Q: What does DFT-r2SCAN give for SrMg2H6 in P4/mmm?
A: The calculated band gap is 3.3 eV.

Task: estimate the SCAN result for NbW3S7Se in P3m1.
Answer: calculated band gap 0.0 eV

Q: What does r²SCAN+rVV10 give for ZrCr₂ZnSe₆ in Cm, monoclinic?
A: The calculated band gap is 0.4 eV.

Q: What does DFT-HSE06 give for PN4H8Cl in Pbcn?
A: The calculated band gap is 6.5 eV.

Task: estimate the DFT-HSE06 result for GaBi₃O in Pm3̄m, cubic.
Answer: calculated band gap 0.0 eV

Q: What does r²SCAN+rVV10 give for Sn3GeS4 in Pm?
A: The calculated band gap is 0.9 eV.
When Ge0.25Sn0.75S (Pnma) is measured, the band gap is 1.27 eV (nanostructure, diffuse reflectance).

Task: estimate the DFT-HSE06 result for a (100) film of MgHfZn (about 8 Å thick, with Cd for the outermost Mg).
Answer: calculated band gap 0.0 eV

Q: What does DFT-HSE06 give for PuInPbCl₆ in P3̄1c, trigonal?
A: The calculated band gap is 3.1 eV.

Task: estimate the DFT-HSE06 result for BiIn2AlSe6 in C2/c.
Answer: calculated band gap 1.9 eV

Q: What does DFT-PBEsol give for Ni₆ZrGe₆ in P6/mmm, hexagonal?
A: The calculated band gap is 0.0 eV.

Q: What does DFT-r2SCAN give for ScBaKPoO₆ in F4̄3m, cubic?
A: The calculated band gap is 1.6 eV.

Q: What does DFT-PBEsol give for Sc6S5 in C2/m?
A: The calculated band gap is 0.0 eV.